tetragonal Pt₂Nb₅Ti in P4̄m2 / DFT-r2SCAN / V/N: 17.1 Å³ per atom
orthorhombic AuNaO₂ in Cmcm / DFT-r2SCAN / V/N: 14.6 Å³ per atom
chalcopyrite-type ZnSiP₂ / RPBE / V/N: 19.8 Å³ per atom
monoclinic Cd₂MgSeTe₂ in Cm, under 2 GPa / DFT-PBEsol / V/N: 30.4 Å³ per atom
monoclinic NpSc₂Rb₃S₆ in C2/m / r2SCAN+rVV10 / V/N: 25.5 Å³ per atom
orthorhombic HgCdAu₄Br₈ in Amm2 / DFT-r2SCAN / V/N: 31.7 Å³ per atom
cubic Cu₇Au in Fm3̄m / EAM (force field) / V/N: 12.5 Å³ per atom
monoclinic SiGeN₂O in P2₁ / MS1 / V/N: 12.8 Å³ per atom
orthorhombic CuNiSc in Cmcm / DFT-r2SCAN / V/N: 14.5 Å³ per atom
tetragonal CoFeLaC₂ in I4̄m2 / DFT-r2SCAN / V/N: 12.2 Å³ per atom
tetragonal CrZr₅Sb₂ in I4/mcm / DFT-r2SCAN / V/N: 21.7 Å³ per atom
rhombohedral CsIO₃ in R3m / r2SCANh / V/N: 20.5 Å³ per atom; vs experimental value: volume = 20.37 Å³/atom (296 K, diffraction)
Cs2Pb5B4Se12 in P1 / r2SCAN+rVV10 / V/N: 30.8 Å³ per atom
Li4ZnReO6 in C2 / DFT-r2SCAN / V/N: 9.0 Å³ per atom
tetragonal Fe₈V in I4/mmm / DFT-r2SCAN / V/N: 11.8 Å³ per atom
rhombohedral In₂Zr₅C₃ in R3̄m / DFT-PBEsol / V/N: 16.9 Å³ per atom
trigonal AlGeO₃ in P3̄1m / rSCAN / V/N: 11.7 Å³ per atom
trigonal Al₃Ga₂InSb₆ in P3m1, -1% equibiaxial strain in (112̄0) / DFT-r2SCAN / V/N: 29.8 Å³ per atom
cubic BaZrO3 in Pm-3m / vdW-DF3-opt1 / V/N: 14.7 Å³ per atom; vs experimental value: volume = 14.73 Å³/atom (diffraction)
tetragonal SrCs₂F₄ in I4/mmm, +0.5% equibiaxial strain in (001) / PBEsol+D3(BJ) / V/N: 22.2 Å³ per atom
La2MgRh3P4 in P-4m2 / DFT-r2SCAN / V/N: 17.7 Å³ per atom
tetragonal UCd₂F₈ in I4̄2m / r2SCAN+U / V/N: 14.8 Å³ per atom
monoclinic GaTe₂O₄F₃ in C2/c / HSE06+D3 / V/N: 14.6 Å³ per atom
tetragonal Mn₂As in P4/nmm / DFT-PBEsol / V/N: 13.1 Å³ per atom; vs experimental value: volume = 14.86 Å³/atom (diffraction)
monoclinic Nb₈PtSe₂₀ in C2/m / r2SCAN+rVV10 / V/N: 22.6 Å³ per atom
rock-salt NaBr / r2SCAN+D3(BJ)-ATM / V/N: 25.7 Å³ per atom; vs experimental value: volume = 26.64 Å³/atom (diffraction)
monoclinic CeBa₂Rb₃O₆ in C2/m / DFT-r2SCAN / V/N: 20.7 Å³ per atom
monoclinic GaAg₂Au₂ in C2/c / DFT-r2SCAN / V/N: 17.2 Å³ per atom
tetragonal CoZn₆MnN₂ in I4/mmm / DFT-PBEsol (remark: doubtful) / V/N: 12.5 Å³ per atom
tetragonal perovskite TiBaO₃ / DFT (LDA) / V/N: 12.3 Å³ per atom; vs experimental value: volume = 12.85 Å³/atom (diffraction)
rhombohedral Al₄MgAs₄Se in R3m / DFT-r2SCAN / V/N: 23.5 Å³ per atom
Tb2Cu(SO4)2(TeO3)2 in P-1 / r2SCAN+U / V/N: 13.4 Å³ per atom; vs experimental value: volume = 13.54 Å³/atom (298 K, diffraction)